With DFT (PBEsol), we obtain for a neutral vacancy on the N sublattice (VN) (next to 3 Ti and 3 Zr) in RuTiZr2N4 (space group P2_1/m, No. 11) (periodic cell with 32 atoms) a DOS within ~0.4 eV of E$_F$ of 0.327 states/eV per atom.
Calculations on $\mathrm{Ta_{Zr}}$ in CaZrCu$_2$ (space group P4/mmm) (1 in 8) with DFT (r2SCAN) yield a DOS within ~0.4 eV of E$_F$ of 0.760 states/eV per atom.
Calculations on $\mathrm{V_{O}}$[0] (site 3 of 4) in La$_3$TiAl$_2$O$_9$ (space group Cmmm) (30-atom cell) with DFT (LDA) yield a DOS within ~0.4 eV of E$_F$ of 0.227 states/eV per atom, a spin polarisation of the electronic states near the Fermi level of 40.17 %, a net magnetic moment of the simulation cell (spin only) of 1.837 μB and a largest on-site spin moment of 0.790 μB.
With DFT (PBEsol), we obtain for Pd$_{12}$Bi$_{11}$AsSb$_4$ (space group P1) a DOS within ~0.4 eV of E$_F$ of 0.472 states/eV per atom.
With optB88-vdW, we obtain for ZrTe (space group P-6m2) a DOS within ~0.4 eV of E$_F$ of 0.315 states/eV per atom.
With BLYP, we obtain for $\mathrm{Fe_{V}}$ in L12 VCo$_3$ (1 in 8) a DOS within ~0.4 eV of E$_F$ of 1.182 states/eV per atom, a spin polarisation of the electronic states near the Fermi level of 5.55 %, a net magnetic moment of the simulation cell (spin only) of 4.692 μB and a largest on-site spin moment of 2.595 μB.
Calculations on Ta$_3$Ni$_2$ (space group I4/mmm) with optB86b-vdW yield a DOS within ~0.4 eV of E$_F$ of 0.795 states/eV per atom.
Calculations on HfV$_8$W$_3$ (space group P3m1) with DFT (r2SCAN) yield a DOS within ~0.4 eV of E$_F$ of 0.648 states/eV per atom.
Calculations on Nb2Pd (space group C2/m) with rev-vdW-DF2 yield a DOS within ~0.4 eV of E$_F$ of 0.778 states/eV per atom.
Calculations on Lu2InSn3O6 (space group C2/m) (-3% biaxial strain in the (010) plane) with DFT (r2SCAN) yield a DOS within ~0.4 eV of E$_F$ of 0.122 states/eV per atom and an average in-plane normal stress (+ tensile, − compressive) of -7.351 GPa.
With r2SCAN+rVV10, we obtain for A-site-ordered perovskite LaCr$_4$Cu$_3$O$_{12}$ (remark: doubtful) a DOS within ~0.4 eV of E$_F$ of 0.330 states/eV per atom, a spin polarisation of the electronic states near the Fermi level of 65.34 % and a largest on-site spin moment of 2.017 μB. In experiments on it, the ordered moment is 1.6 μB (for Cr, 5 K, neutron powder diffraction).
Calculations on VSeS (space group Pm) (spins alternating (001) planes) with v2-sregTM yield a DOS within ~0.4 eV of E$_F$ of 0.466 states/eV per atom, a spin polarisation of the electronic states near the Fermi level of -29.28 % and a largest on-site spin moment of 0.829 μB.